Simulation summary

Ba2IrRhTa2F2 [P-4m2, tetragonal]
functional: r²SCAN
calculated bandgap: 0.0 eV

ordered Hf0.25Ti0.75Si [Pmmm, orthorhombic], under uniaxial strain of -2% in the [100] direction
functional: GGA-PBEsol
calculated bandgap: 0.0 eV

K2TlSmI6 [R3, rhombohedral]
functional: HSE
remark: 4f levels left out
calculated bandgap: 3.8 eV

CaTlTeI [R3m, rhombohedral], ultrathin sheet, 2-layer-thick film
functional: HISS
calculated bandgap: 1.2 eV

CsGeSb [P3m1, trigonal]
functional: WC
remark: doubtful: the gap is so narrow that the bands may be crossed or inverted
calculated bandgap: 0.1 eV

BeTe [F-43m]
functional: M08-SO
calculated bandgap: 4.3 eV
experiment: band gap 2.8 eV

RuPd4Al5 [P4/mmm, tetragonal]
functional: r²SCAN
calculated bandgap: 0.0 eV

TmPaN2Se [I4mm, tetragonal]
functional: HSE
remark: 4f levels left out
calculated bandgap: 2.5 eV

YCu4Au [F-43m, cubic]
functional: r²SCAN
calculated bandgap: 0.0 eV

Sc2GeS4 [R-3m, rhombohedral], fixed Sc2GeSe4 cell
functional: HISS+SOC
calculated bandgap: 0.0 eV

Pd6Zn2B, (111) slab, ~9 Å thick, indexed on the ordered crystal's axes, outermost Pd replaced by Ni
functional: HSE
calculated bandgap: 0.0 eV

CrCo2Pd6 [Fmmm]
functional: r²SCAN
calculated bandgap: 0.0 eV

Cu2ZnSiSSe3 [Cm, monoclinic], Cm site ordering, fraction of unlike pairs = 67%
functional: r²SCAN
calculated bandgap: 1.0 eV

Y3Au2In [P4/mmm, tetragonal], +2% biaxial strain in (100), no Poisson relaxation
functional: GGA-PBEsol
calculated bandgap: 0.0 eV

Ba2SiS4 [P21/c]
functional: r²SCAN+rVV10
calculated bandgap: 3.4 eV

Fe3AsN [I4/mcm, tetragonal]
functional: HSE
calculated bandgap: 0.0 eV

Ba2YO3F [P4/nmm, tetragonal]
functional: HSE
calculated bandgap: 4.9 eV

Sc4RhAu3 [Pmmm]
functional: r²SCAN
calculated bandgap: 0.0 eV

CaPbMo2O8 [P-3m1, trigonal]
functional: HSE
calculated bandgap: 4.7 eV

Hf4CO [P21/c]
functional: r²SCAN
calculated bandgap: 0.0 eV

HfPt3B [Pm-3m, cubic], fixed HfRh3B cell
functional: HSE
calculated bandgap: 0.0 eV

RbNaS [P4/nmm], +1% uniaxial strain along [001]
functional: GGA-PBEsol
calculated bandgap: 2.3 eV

CdI2-type manganous iodide
functional: HSE06+D3
remark: D3 may have made this false
calculated bandgap: 3.5 eV
experiment: MnI2 (P-3m1): band gap 4.4 eV (film, 1 layer, scanning tunnelling microscopy and spectroscopy)

FrCmPo2 [R-3m, rhombohedral]
functional: HSE
calculated bandgap: 1.7 eV

Sn4GeS4Se6 [P3m1, trigonal], under uniaxial strain of +1.2% in the [0001] direction
functional: rev-vdW-DF2
remark: doubtful: the gap is so narrow that the bands may be crossed or inverted
calculated bandgap: 0.1 eV

K2Hf(PO4)2 [P-3, trigonal]
functional: HSE
calculated bandgap: 6.8 eV

LaFeSi3 [I4mm]
functional: LAK
calculated bandgap: 0.0 eV

Cs2TlInI4 [P2/m, monoclinic]
functional: HSE
calculated bandgap: 3.2 eV

ZnSc4N3 [P63/mmc, hexagonal]
functional: HSE
calculated bandgap: 0.0 eV

CsLiPu2Se4 [Cmcm, orthorhombic]
functional: HSE
calculated bandgap: 1.8 eV

Mn3FeCo4Sb2 [I4/mmm, tetragonal]
functional: r²SCAN
calculated bandgap: 0.0 eV

CaCoP2O7 [P-1, triclinic]
functional: HSE
calculated bandgap: 5.0 eV